* amorphous Si62P20Zn18 oxide: r2SCAN+rVV10 (remark: a learned potential made the glass) vibrational entropy S_vib at 300 K 1.90 k_B per atom, zero-point vibrational energy 99.5 meV per atom
* AgCd2GaSe4 (space group I-42m): DFT (PBEsol) lowest ω_opt(Γ) (< 0 if imaginary) 32.75 cm-1, αV/3 (300 K) 4.079 ppm/K, average Grüneisen parameter at 300 K 0.452, constant-pressure heat capacity (Cp) at 300 K 191.76 J/(mol K), S at 298.15 K 336.56 J/(mol K)
* VCoPtPd (space group I-4m2), (100) surface, 5.6 Å film: PBEsol+DMFT γel 42.32 mJ/(mol K²)
* V5Cr4Pd (space group P4/mmm): r2SCAN meta-GGA energy above the convex hull 52 meV per atom, E_coh per atom 4.16 eV per atom, density of states at the Fermi level 0.86 per eV per atom, band value of the electronic specific heat coefficient 20.3 mJ/(mol K²), density 7.21 g cm⁻³
* V3ZnN2 (space group P63/mmc), cell parameters taken from Ti3ZnN2: PBEsol+DMFT γel 20.994 mJ/(mol K²)
* melt-quenched amorphous GeSbTe (atomic ratio Ge:Sb:Te = 19:49:32): r2SCAN+rVV10 (remark: a learned potential made the glass) vibrational entropy S_vib at 300 K 5.68 k_B per atom, zero-point vibrational energy 19.5 meV per atom
* Zr2FeSi2 (space group C2/m), (010) surface, 3.9 Å film: PBEsol+DMFT γel 12.540 mJ/(mol K²)
* ZrPd5 (space group C2/m): r2SCAN meta-GGA energy above the convex hull 18 meV per atom, E_coh per atom 4.96 eV per atom, density of states at the Fermi level 0.38 per eV per atom, band value of the electronic specific heat coefficient 5.34 mJ/(mol K²), density 10.99 g cm⁻³
* Y3NiGa3Sn2 (space group P-62m): PBEsol+DMFT γel 10.530 mJ/(mol K²)
* Li3TaO4 (space group P2/c): r2SCAN meta-GGA density ρ at T = 300 K 5.79 g cm⁻³, static-lattice bulk modulus 101 GPa, bulk modulus (0 K) 95 GPa, bulk modulus (300 K) 91 GPa, isobaric heat capacity at 300 K 156.0 J/(mol K), specific heat capacity at 300 K 0.587 J/g·K
* delafossite CuAlO2 (space group R-3m): first-order quasi-harmonic phonons in HSE06 (with r2SCAN's k-mesh correction) HSE06 direction-averaged linear CTE at 300 K 6.2 ppm/K, linear expansion coefficient α averaged over 300–1000 K with the HSE06 hybrid functional 8.2 ppm/K, average Grüneisen parameter at 300 K (HSE06) 1.09, thermal pressure coefficient γV at 300 K calculated with HSE06 3.20 MPa/K, KR (300 K, HSE06) 169.7 GPa, HSE06 isobaric heat capacity at 300 K 71.2 J/(mol K) [experiment: linear thermal expansion coefficient = 4.1 10⁻⁶/K (delafossite, along c, 298 to 1273 K), bulk modulus = 200 GPa (high-pressure X-ray diffraction)]
* HfCoRuAl (space group F-43m): r2SCAN meta-GGA energy above the convex hull 25 meV per atom, E_coh per atom 5.92 eV per atom, density of states at the Fermi level 0.02 per eV per atom, band value of the electronic specific heat coefficient 0.20 mJ/(mol K²), density 10.63 g cm⁻³, formation energy per atom including spin-orbit coupling -0.682 eV per atom
* LaScPd5Si2 (space group P4/mmm): r2SCAN meta-GGA energy above the convex hull 96 meV per atom, E_coh per atom 5.04 eV per atom, density of states at the Fermi level 0.34 per eV per atom, band value of the electronic specific heat coefficient 7.20 mJ/(mol K²), density 8.25 g cm⁻³
* TaFe5Al4 (space group P4/mmm): r2SCAN meta-GGA energy above the convex hull 89 meV per atom, E_coh per atom 4.75 eV per atom, density of states at the Fermi level 0.36 per eV per atom, band value of the electronic specific heat coefficient 8.4 mJ/(mol K²), density 7.39 g cm⁻³, formation energy per atom including spin-orbit coupling -0.185 eV per atom
* La3Co3Zn (space group Cmcm): r2SCAN meta-GGA energy above the convex hull 77 meV per atom, E_coh per atom 3.98 eV per atom, density of states at the Fermi level 0.68 per eV per atom, band value of the electronic specific heat coefficient 11.27 mJ/(mol K²), density 7.22 g cm⁻³
* MgAl2O4 spinel: r2SCAN, quasi-harmonic to first order, at constant pressure, with the electrons' part, if any heat capacity at constant pressure at 300 K (r2SCAN) 116.2 J/(mol K) [experiment: heat capacity = 116 J/(mol K) (300 K)]